Calculated properties

| Crystal | Symmetry | Case | Theory | Remark | Result | measured |
|---|---|---|---|---|---|---|
| thallium(I) hexafluorosilicate | Fm3̄m, no. 225 | lattice parameters set to K₂SiF₆ values | GGA-PBEsol | - | mean distance to the nearest neighbour 1.966 Å; mean distance from the Tl site to its 12 nearest neighbours 2.871 Å | - |
| Nb₂In₇C | P3̄m1, no. 164 | wavelength: 633, thickness: 10 | GGA-PBEsol | - | yellowness b* 2; chroma C* 2; share of sunlight that a flat surface absorbs 18 %; transmittance of daylight through a film 10 nm thick 15 %; width of the hyperbolic range of photon energy 0.00 eV; contrast of the reflectance between polarisations at 633 nm 12 points | - |
| BaSrZn₂O₂S₂(010) surface | Amm2, no. 38 | d_slab = 3.9 Å | GGA-PBEsol | - | surface ionization energy 5.1 eV | - |
| CuZnBS3 | C2221 | - | PBEsol, on the structure from r2SCAN, of the electrons alone | - | refractive index in PBEsol 2.770; birefringence in PBEsol 0.090 | - |
| InAlP₂ | P4̄m2, no. 115 | [110] axis strained uniaxially by +1.6% | GGA-PBEsol | - | longitudinal speed of sound in a polycrystal 5.819 km/s; transverse speed of sound in a polycrystal 3.202 km/s; elastic Debye temperature 374.4 K | - |
| CsLi₂FeF₆ | Immm, no. 71 | - | r²SCAN | - | formation energy -2.9 eV per atom | - |
| molybdenum | Im3̄m, no. 229 | [111] axis strained uniaxially by +3% | GGA-PBE | - | density of states within about 0.2 eV of the Fermi level 0.619 states/eV per atom; mean Fermi velocity 8.083 10⁵ m/s; Drude plasma energy (mean over directions) 8.719 eV; Drude plasma energy (in the basal plane) 8.686 eV; Drude plasma energy (along c) 8.784 eV; resistivity times mean free path, ρλ (mean over directions) 5.938 10⁻¹⁶ Ω m² | Mo (Im-3m): product of resistivity and mean free path = 7.7 10⁻¹⁶ Ω m² (film, 295 K, by Fuchs' model, Fuchs-Sondheimer fit of resistivity against thickness); unstrained Mo (Im-3m): plasma energy = 7.5 eV, plasma energy = 5.78 eV (from infrared Drude fit, optical), plasma energy = 7.2 eV (295 K, Drude fit) |
| ZrGeTe4 | Cmc21 | - | r²SCAN | - | bulk modulus 20 GPa | - |
| K₂NiO₃ | C2/c, no. 15 | - | r2SCAN+U | - | density 3.44 g/cm³; energy above competing phases 60 meV/atom | - |
| TlCd2AuTe3 | Cmcm | - | r2SCAN+rVV10 | - | net magnetic moment 0.0 μB per atom | - |
| HAlO₂ | Pmn2₁, no. 31 | +1.5% isotropic strain within the (001) plane | PBE+D3(BJ) | doubtful | hole mass (harmonic mean over directions) 1.117 m_e | - |
| SnNb₂S₄ | R3̄m, no. 166 | - | r²SCAN | - | density 4.96 g/cm³; energy above competing phases 44 meV/atom; cohesive energy 5.07 eV/atom; states at Fermi level 0.56 per eV per atom | - |
| CoCu2 | C2/m | (100) surface, 6.1 Å film | GGA-PBEsol | - | work function 5.1 eV | - |
| potassium tetrachloroferrate(III) | P2₁/c, no. 14 | - | r2SCAN+U+rVV10 | - | volume 25 Å³ per atom | KFeCl4 (P21): volume = 29.37 Å³/atom (293 K, diffraction) |
| Cu₂Fe₃S₁₀ | P2/m, no. 10 | - | GGA-PBE | - | density 4.28 g/cm³; energy above competing phases 64 meV/atom; cohesive energy 3.80 eV/atom; states at Fermi level 0.39 per eV per atom | - |
| BiPSeS₃ | P1̄, no. 2 | - | HSE | - | calculated band gap 2.5 eV | - |